Computed values

1. AlRu (P63/mmc), on the lattice of AlCu: DFT (r2SCAN) bulk modulus 253 GPa; vs lab value: unstrained AlRu (Pm-3m): bulk modulus 208 GPa
2. rhombohedral perovskite cesium tribromogermanate: vdW-DF-cx density 4.33 g/cm³
3. Nb (Im-3m), at 2 GPa: vdW-DF-cx volume 17 Å³ per atom; vs lab value: Nb (Im-3m) at ambient pressure: volume 18.07 Å³/atom (diffraction)
4. YbBi2 (Cmcm, #63): r2SCAN+rVV10 volume 29 Å³ per atom